With PBEsol+DMFT, we obtain for NTiV (100) (space group P21/c) (10.0 Å thin film) an electronic specific heat coefficient of 6.234 mJ/(mol K²).

With r2SCAN, we obtain for B2LaRh3 (space group P6/mmm) an electronic heat capacity of 1.8 J/(mol K).

With r2SCAN, we obtain for K2MoO4 (space group C2/m) a vibrational contribution to the entropy at 50 K of 26.6 J/(mol K), a vibrational contribution to the entropy at 100 K of 73.5 J/(mol K), a vibrational contribution to the entropy at 200 K of 147.0 J/(mol K), a vibrational contribution to the entropy at 298 K of 199.5 J/(mol K), a vibrational contribution to the entropy at 600 K of 305.9 J/(mol K) and a vibrational contribution to the entropy at 1000 K of 390.6 J/(mol K). Experiment gives K2MoO4 (C2/m) a standard entropy of 199.3 J/(mol K) (298.15 K, adiabatic calorimetry).

Calculations on Co3Fe2Ir2Pt (space group Pmmm) with PBEsol+DMFT yield an electronic specific heat coefficient of 91.92 mJ/(mol K²).

With r2SCAN, we obtain for YScP2 (space group R-3m) an E above hull of 20 meV atom⁻¹, a cohesive energy per atom of 5.49 eV per atom, a N(EF) of 0.09 per eV per atom, a band value of the electronic specific heat coefficient of 0.88 mJ/(mol K²) and a crystal density of 3.90 g/cc.

Calculations on Mg4PdSn2 (space group Cmmm) with r2SCAN yield an E above hull of 138 meV atom⁻¹, a cohesive energy per atom of 2.75 eV per atom, a N(EF) of 0.31 per eV per atom, a band value of the electronic specific heat coefficient of 5.04 mJ/(mol K²), a crystal density of 4.83 g/cc and a formation energy per atom including spin-orbit coupling of -0.250 eV per atom.

Calculations on MgNi4O8 (space group R-3m) with r2SCAN+U yield a constant-volume heat capacity at 50 K of 14 J/(mol K), a constant-volume heat capacity at 100 K of 55 J/(mol K), a constant-volume heat capacity at 200 K of 153 J/(mol K), a constant-volume heat capacity at 298 K of 221 J/(mol K), a constant-volume heat capacity at 600 K of 292 J/(mol K) and a constant-volume heat capacity at 1000 K of 312 J/(mol K).

With PET-OMAD-S (machine-learned potential), we obtain for Ba2SeTe (space group R-3m) a minimum optical phonon frequency ω_min at the Γ point (imaginary modes negative) of 72.96 1/cm, a mean coefficient of linear thermal expansion at room temperature of 15.81 ppm/K, an average Grüneisen parameter at room temperature of 1.507, a Cp(300 K) of 100.36 J/(mol K) and an entropy (298.15 K) of 194.16 J/(mol K).

With r2SCAN, we obtain for BaIr2Sr (space group Amm2) an E above hull of 36 meV atom⁻¹, a cohesive energy per atom of 4.82 eV per atom, a N(EF) of 0.42 per eV per atom, a band value of the electronic specific heat coefficient of 3.96 mJ/(mol K²), a crystal density of 8.57 g/cc and a formation energy per atom including spin-orbit coupling of -0.289 eV per atom.

With r2SCAN, we obtain for C4FeSc3 (space group Immm) a vibrational contribution to the entropy at 50 K of 2.4 J/(mol K), a vibrational contribution to the entropy at 100 K of 18.4 J/(mol K), a vibrational contribution to the entropy at 200 K of 71.2 J/(mol K), a vibrational contribution to the entropy at 298 K of 122.4 J/(mol K), a vibrational contribution to the entropy at 600 K of 237.6 J/(mol K) and a vibrational contribution to the entropy at 1000 K of 333.6 J/(mol K).

With r2SCAN+rVV10, we obtain for Nb3S8V (space group R-3m) an E above hull of 64 meV atom⁻¹, a cohesive energy per atom of 5.31 eV per atom, a N(EF) of 0.40 per eV per atom, a band value of the electronic specific heat coefficient of 11.4 mJ/(mol K²) and a crystal density of 4.10 g/cc.

Calculations on Ag3Ca3Ga8 (space group Immm) with r2SCAN yield an E above hull of 0.0 meV atom⁻¹, a cohesive energy per atom of 3.11 eV per atom, a N(EF) of 0.26 per eV per atom, a band value of the electronic specific heat coefficient of 8.5 mJ/(mol K²) and a crystal density of 6.14 g/cc.

Calculations on PtS5Ta (space group Cmcm) with r2SCAN+rVV10 yield an E above hull of 63 meV atom⁻¹, a cohesive energy per atom of 4.94 eV per atom, a N(EF) of 0.19 per eV per atom, a band value of the electronic specific heat coefficient of 3.08 mJ/(mol K²), a crystal density of 6.44 g/cc and a formation energy per atom including spin-orbit coupling of -0.676 eV per atom.

Calculations on Pd3ScTi2 (space group Cmmm) with r2SCAN yield an E above hull of 71 meV atom⁻¹, a cohesive energy per atom of 4.89 eV per atom, a N(EF) of 0.82 per eV per atom, a band value of the electronic specific heat coefficient of 11.58 mJ/(mol K²) and a crystal density of 7.71 g/cc.

Calculations on RhZnZr4 (space group I422) with r2SCAN yield an E above hull of 17 meV atom⁻¹, a cohesive energy per atom of 5.34 eV per atom, a N(EF) of 0.91 per eV per atom, a band value of the electronic specific heat coefficient of 12.84 mJ/(mol K²) and a crystal density of 7.48 g/cc.

With r2SCAN, we obtain for Ir4RuSc5 (space group P4/mmm) an E above hull of 14 meV atom⁻¹, a cohesive energy per atom of 6.53 eV per atom, a N(EF) of 0.20 per eV per atom, a band value of the electronic specific heat coefficient of 4.7 mJ/(mol K²), a crystal density of 11.04 g/cc and a formation energy per atom including spin-orbit coupling of -1.017 eV per atom.

Calculations on zircon-type HfO4Si with harmonic phonons in HSE06 (as a correction to r2SCAN's) yield a HSE06 ratio of the top to the bottom of the first phonon gap (1 if gapless) of 1.02, a harmonic ZPVE at the HSE06 level of 88.6 meV atom⁻¹, a vibrational contribution to the entropy at T = 298 K at the HSE06 level of 90.0 J/(mol K) and an isochoric phonon heat capacity at 298 K (harmonic, HSE06 hybrid functional) of 99.0 J/(mol K).

Calculations on GeSn2Sr8 (space group C2/m) with r2SCAN yield an E above hull of 95 meV atom⁻¹, a cohesive energy per atom of 2.74 eV per atom, a N(EF) of 0.35 per eV per atom, a band value of the electronic specific heat coefficient of 9.2 mJ/(mol K²), a crystal density of 3.86 g/cc and a formation energy per atom including spin-orbit coupling of -0.493 eV per atom.

With r2SCAN, we obtain for BH4NO8P2Zn (space group P-1) a vibrational contribution to the entropy at 50 K of 17 J/(mol K), a vibrational contribution to the entropy at 100 K of 58 J/(mol K), a vibrational contribution to the entropy at 200 K of 143 J/(mol K), a vibrational contribution to the entropy at 298 K of 221 J/(mol K), a vibrational contribution to the entropy at 600 K of 408 J/(mol K) and a vibrational contribution to the entropy at 1000 K of 581 J/(mol K).

Calculations on Ga2Ti7O6 (space group C2/m) with r2SCAN yield an E above hull of 0.0 meV atom⁻¹, a cohesive energy per atom of 6.05 eV per atom, a N(EF) of 0.33 per eV per atom, a band value of the electronic specific heat coefficient of 11.7 mJ/(mol K²) and a crystal density of 5.34 g/cc.

Calculations on O7Si2SrZr (space group C2) with r2SCAN yield a vibrational contribution to the entropy at 100 K of 45 J/(mol K), a vibrational contribution to the entropy at 200 K of 120 J/(mol K), a vibrational contribution to the entropy at 298 K of 186 J/(mol K), a vibrational contribution to the entropy at 600 K of 338 J/(mol K) and a vibrational contribution to the entropy at 1000 K of 468 J/(mol K).

Calculations on AuRb3Sn4 (space group Pmmn) with r2SCAN, harmonic yield a ratio of upper to lower edge energy of the lowest-energy phonon gap with the r2SCAN meta-GGA (taken as 1 if gapless) of 1.14, a zero-point energy (ZPE) calculated with r2SCAN of 14.8 meV atom⁻¹ and a S_vib(298 K, r2SCAN) of 424.0 J/(mol K).

With r2SCAN, we obtain for CoNiSn4 (space group P4/mmm) an E above hull of 18 meV atom⁻¹, a cohesive energy per atom of 3.79 eV per atom, a N(EF) of 0.28 per eV per atom, a band value of the electronic specific heat coefficient of 3.90 mJ/(mol K²), a crystal density of 8.37 g/cc and a formation energy per atom including spin-orbit coupling of -0.049 eV per atom.

Calculations on GaPd2Zr (space group P63/mmc) with r2SCAN yield an E above hull of 15 meV atom⁻¹, a cohesive energy per atom of 4.97 eV per atom, a N(EF) of 0.63 per eV per atom, a band value of the electronic specific heat coefficient of 5.92 mJ/(mol K²) and a crystal density of 9.10 g/cc.

With r2SCAN, we obtain for CuFe4Pt5 (space group P4/mmm) an E above hull of 18 meV atom⁻¹, a cohesive energy per atom of 5.41 eV per atom, a N(EF) of 0.59 per eV per atom, a band value of the electronic specific heat coefficient of 13.9 mJ/(mol K²), a crystal density of 15.17 g/cc and a formation energy per atom including spin-orbit coupling of -0.302 eV per atom.

With r2SCAN, we obtain for Sc2IrAgGa4 (space group Amm2) an E above hull of 72 meV atom⁻¹, a cohesive energy per atom of 4.28 eV per atom, a N(EF) of 0.39 per eV per atom, a band value of the electronic specific heat coefficient of 7.36 mJ/(mol K²), a crystal density of 8.14 g/cc and a formation energy per atom including spin-orbit coupling of -0.607 eV per atom.

Calculations on ThCr2Si2-type Co2LaP2 with PBEsol+DMFT yield an electronic specific heat coefficient of 24.650 mJ/(mol K²). Experiment gives it a Sommerfeld coefficient of 19 mJ/(mol K²) (single crystal, C/T vs T^2 plot).

Calculations on Ir5Rh (space group P4/mmm) with r2SCAN yield an E above hull of 6 meV atom⁻¹, a cohesive energy per atom of 6.85 eV per atom, a N(EF) of 0.90 per eV per atom, a band value of the electronic specific heat coefficient of 12.72 mJ/(mol K²), a crystal density of 20.85 g/cc and a formation energy per atom including spin-orbit coupling of -0.015 eV per atom.

Calculations on Cu2MgO4 (space group R3m) with r2SCAN yield a constant-volume heat capacity at 50 K of 11.2 J/(mol K), a constant-volume heat capacity at 100 K of 43.4 J/(mol K), a constant-volume heat capacity at 200 K of 102.9 J/(mol K), a constant-volume heat capacity at 298 K of 133.7 J/(mol K), a constant-volume heat capacity at 600 K of 162.4 J/(mol K) and a constant-volume heat capacity at 1000 K of 170.1 J/(mol K).

Calculations on yellow-phase I3PbRb with r2SCAN+rVV10 yield a vibrational contribution to the entropy at 50 K of 81.0 J/(mol K), a vibrational contribution to the entropy at 100 K of 155.5 J/(mol K), a vibrational contribution to the entropy at 200 K of 238.5 J/(mol K), a vibrational contribution to the entropy at 298 K of 287.5 J/(mol K), a vibrational contribution to the entropy at 600 K of 374.5 J/(mol K) and a vibrational contribution to the entropy at 1000 K of 438.0 J/(mol K).

Calculations on V3CuN (space group Pm-3m) with PBEsol+DMFT yield an electronic specific heat coefficient of 20.470 mJ/(mol K²).

With PBEsol+DMFT, we obtain for Au2RhSc (space group P4/mmm) an electronic specific heat coefficient of 1.848 mJ/(mol K²).